- BeFeB (Pnma): r²SCAN bulk modulus 223 GPa
- Os₂FeO₆ (P4₂/mnm): r2SCAN+U bulk modulus 248 GPa
- magnesiochromite (magnesium chromite): r2SCAN+U bulk modulus 187 GPa; vs observed: bulk modulus = 182.5 GPa (normal spinel, literature compression study)
- Li2HfP2 (P-3m1): r²SCAN bulk modulus 71 GPa
- ordered Mg₀.₅Zn₀.₅Te (P4̄m2): GGA-PBEsol bulk modulus 43 GPa
- BeCrVB₂ (P4₂/mnm), no spin: r²SCAN bulk modulus 259 GPa
- V₂ZrB₂ (Cmmm): GGA-PBE bulk modulus 183 GPa
- CrRbO₂ (R3̄m): GGA-PBE bulk modulus 109 GPa
- TaNb2C3 (P-3m1): r²SCAN bulk modulus 320 GPa
- β-lithium nitride (P6₃/mmc), -1.5% uniaxial strain along [1-100]: GGA-PBEsol bulk modulus 71 GPa
- Ru₃LuB₂ (P6/mmm): GGA-PBEsol bulk modulus 248 GPa
- RuWTiC (P6̄m2): PET-OMAD-S (machine-learned potential) bulk modulus 262 GPa